DFT results

With r2SCAN+rVV10, we obtain for BiTiAsO5 (space group P-1) an in-plane electron effective mass of 1.4 m0, a m*_DOS (electrons) of 2.5 m0, an electron effective density of states (Nc) at 300 K of 9.9e+19 per cm³, an energy of the next conduction band above the lowest one of 0.13 eV, an effective hole mass of 2.0 m0 and an effective hole mass in the layer plane of 3.4 m0.
With r2SCAN+rVV10, we obtain for C22H10N8PtS8 (space group P-1) a ⟨q_Bader⟩(Pt) of 0.29 e, a ⟨q_Bader⟩(C) of 0.25 e, a ⟨q_Bader⟩(N) of -1.30 e, a ⟨q_Bader⟩(H) of 0.07 e and a ⟨q_Bader⟩(S) of 0.49 e.
Calculations on Sn2Se3S (space group P-1) with HSE06 yield a high-frequency dielectric constant ε∞ of 7.48, a refractive index n of 2.73, a refractive index anisotropy (Δn) of 0.597, a reflectance in the transparent region below the gap of 0.216 and an electronic part of the polarisability (αel) of 25.4 Å³ per formula unit.
Calculations on MnGa4 (space group Im-3m) with r2SCAN yield a B0 of 89 GPa.
With r2SCAN+D3(BJ), we obtain for WVMo2S8 (space group P-6m2) a V/N of 17.8 Å^3/atom.
With r2SCAN, we obtain for a dilute Se solute in Mn6Ge2B (space group P-62m) (remark: it replaces Ge) a solution enthalpy at the solid solubility limit of 1.35 eV and a misfit volume ΔV of 0.5 Å³ per solute atom.
Calculations on ZrCrAs (space group Pnma) with LDA yield a magnetic moment per atom of 0.00 μ_B/atom.
Calculations on MoRhP (space group Pnma) with r2SCAN yield a stiffness coefficient c11 of 329 GPa, a stiffness coefficient c12 of 181 GPa, a stiffness coefficient c13 of 227 GPa, a stiffness coefficient c22 of 402 GPa, a stiffness coefficient c23 of 150 GPa and a stiffness coefficient c33 of 449 GPa.
With r2SCAN+rVV10, we obtain for NBrCl (space group P-1) an E_above_hull of 14 meV/atom, a cohesive energy (E_coh) of 2.62 eV atom⁻¹ and a crystallographic density Dx of 2.72 g cm⁻³.
With r2SCAN+rVV10, we obtain for C18H10N2O (space group P-1) a V/N of 10.0 Å^3/atom.
With r2SCAN, we obtain for SrY2S4 (space group Pnma) a square root of the per-axis mean-square displacement (MSD) of Sr at 0 K of 0.045 Å, a square root of the per-axis mean-square displacement (MSD) of Y at 0 K of 0.040 Å and a square root of the per-axis mean-square displacement (MSD) of S at 0 K of 0.052 Å.
Calculations on Se48S7 (space group C2) with HSE06 yield an E_f of 0.00 eV atom⁻¹.
With r2SCAN, we obtain for vacancy-mediated vanadium diffusion on the Ir sublattice in iridium (Ir) a barrier to long-range migration in three dimensions of 2.50 eV, a highest solute-jump saddle-point energy Esp of 2.00 eV, a Q (diffusion) of 4.27 eV, a vacancy formation energy (VFE) of 1.58 eV and an Eb (solute–vacancy, positive = attractive) of -0.20 eV.
With r2SCAN, we obtain for AmCm4O10 (space group R-3m) an E_f of -3.05 eV atom⁻¹.
Calculations on SbSiTe3 (space group R-3) with r2SCAN+rVV10 yield a lattice contribution to the thermal conductivity along a at 300 K (Boltzmann transport, r2SCAN functional) of 2.63 W/(m K), a b-axis lattice thermal conductivity at 300 K from the Boltzmann transport equation with r2SCAN of 2.63 W/(m K), a lattice thermal conductivity along [001] at 300 K obtained by solving the BTE with r2SCAN force constants of 0.73 W/(m K), a mean free path above which phonons carry half of the heat at 300 K (Boltzmann transport, r²SCAN) of 33.9 nm, a lattice contribution to the thermal conductivity at 300 K (directional average, single isotope per element, r2SCAN + BTE) of 2.01 W/(m K) and a τ_4ph⁻¹/τ_tot⁻¹ for heat-carrying modes (r2SCAN-BTE, T = 300 K) of 7.9 %. When it is measured, the thermal conductivity is 1 W/(m K) (polycrystal, 310 K, less the electrons' part).
Calculations on K2MgSnTe4 (space group I-42m) with PBEsol yield a directional harmonic mean hole mass ⟨1/mh*⟩⁻¹ of 0.585 m0, a Hill-averaged shear modulus GH of 11.36 GPa, an E_VRH of 28.45 GPa, a c11 of 32.19 GPa and a c12 of 11.94 GPa.
Calculations on Y3Cr8Al28 (space group C2/m) with r2SCAN yield a V/N of 16.3 Å^3/atom.
With PBEsol+DMFT, we obtain for Co7Cu (space group Fm-3m) (using the Pd7Cu cell parameters) a highest long-lived on-site d-electron moment in the paramagnetic (PM) phase of 1.908 Bohr magnetons and a largest instantaneous d-shell magnetic moment of 1.999 Bohr magnetons.
With SevenNet-l3i5 (machine-learned potential), we obtain for 10H-silicon carbide (space group P3m1) (uniaxial [0001] strain of -0.5%) a strain energy of 0.335 meV/atom and a uniaxial stress (tension positive) of -2.063 GPa.
With r2SCAN, we obtain for Ni2Ge (space group P4/nmm) a B0 of 180 GPa.
With r2SCAN+rVV10, we obtain for Sb3O3(BO3) (space group P2_1) a crystallographic density Dx of 4.91 g cm⁻³, a decomposition energy (negative if stable) of 70 meV/atom and a cohesive energy (E_coh) of 4.85 eV atom⁻¹.
With r2SCAN+U, we obtain for CuNiP2O7 (space group C2) a stiffness coefficient c44 of 73.8 GPa, a stiffness coefficient c55 of 76.2 GPa, a stiffness coefficient c66 of 34.7 GPa, a stiffness coefficient c15 of 21.4 GPa, a stiffness coefficient c25 of 31.8 GPa and a stiffness coefficient c35 of 45.6 GPa.
Calculations on YSnF7 (space group P21) with r2SCAN yield a stiffness coefficient c46 of 5.1 GPa.
Calculations on TiMo2Cr2 (space group Cmcm) with r2SCAN yield a magnetic moment per atom of 0.17 μ_B/atom.